According to N12, MgCdZn2O4 [Cmmm, orthorhombic] has a volume per atom of 10 Å³/atom.
According to r2SCAN+rVV10, Cs2LiCu2Br6 [C2/m, monoclinic] has a volume per atom of 30 Å³/atom.
At the r2SCAN+rVV10 level, ZnGeF4 [C2/c, monoclinic] shows a volume per atom of 14 Å³/atom.
According to DFT-PBEsol, Au2AlInO4 [R-3m, rhombohedral] has a volume per atom of 13 Å³/atom.
According to DFT-r2SCAN, LiBC4N4 [P-43m, cubic] has a volume per atom of 16 Å³/atom.
According to DFT-r2SCAN, TiV3O9 [C2/c] has a volume per atom of 15 Å³/atom.
According to r2SCAN+D3(BJ), LaBrI2 [Cmcm, orthorhombic] (under biaxial strain of -1.5% in the (010) plane) has a volume per atom of 37 Å³/atom.
At the DFT-r2SCAN level, Zr2MoCu [P4/mmm, tetragonal] shows a volume per atom of 18 Å³/atom.
At the r2SCAN+rVV10 level, C11H14O2S [P21] shows a volume per atom of 9 Å³/atom.
At the vdW-DF2 level, VSn2TaTe7Se [Pm, monoclinic] (8 GPa) shows a volume per atom of 28 Å³/atom.
At the r2SCAN+rVV10 level, C8H17ClF2N3O2P [P-1] shows a volume per atom of 9 Å³/atom.
At the DFT-PBEsol level, KGeSb [P3m1, trigonal] shows a volume per atom of 31 Å³/atom.
According to vdW-DF2, Cs2Hg3I8 [Cm, monoclinic] has a volume per atom of 51 Å³/atom. In experiments on it, the volume is 45.23 Å³/atom (294 K, diffraction).
At the DFT-r2SCAN level, Hf3TiN5 [Cm, monoclinic] shows a volume per atom of 12 Å³/atom.
According to DFT-r2SCAN, BaSrRh4Ge2As2 [Amm2] has a volume per atom of 21 Å³/atom.
At the MACE-MPA-0 (machine-learned potential) level, BaSr3Au2O [Immm, orthorhombic] shows a volume per atom of 31 Å³/atom.
According to DFT-PBEsol, Sc5RhPd4 [P4/mmm, tetragonal] (under biaxial strain of +1% in the (100) plane) has a volume per atom of 17 Å³/atom.
According to DFT-r2SCAN, YNi2Zn [Pmma, orthorhombic] has a volume per atom of 16 Å³/atom.
At the HISS level, chalcopyrite ZnSnSb2 (uniaxial [110] strain of -2%) shows a volume per atom of 31 Å³/atom.
According to SevenNet-0 (machine-learned potential), CuAl2PSe2 [I-4m2] has a volume per atom of 22 Å³/atom.
At the DFT-r2SCAN level, Fe5Sn [C2/m, monoclinic] (non-spin-polarized) shows a volume per atom of 12 Å³/atom.
At the DFT (LDA) level, SrCaMgS3 [C2/c, monoclinic] shows a volume per atom of 22 Å³/atom.
According to HSE06+D3, ScZnAsS [R3m, rhombohedral] has a volume per atom of 20 Å³/atom.
According to r2SCAN+rVV10, KNaHgSe2 [P2/c, monoclinic] has a volume per atom of 31 Å³/atom.